Formula; Space group; Method; Cell volume per atom [Å3/atom]; observed
fcc Cu; -; optB88-vdW; 11.8; volume = 11.58 Å³/atom (diffraction)
L12 SnPd3; Pm-3m, No. 221; AM05; 15.6; volume = 15.71 Å³/atom (diffraction)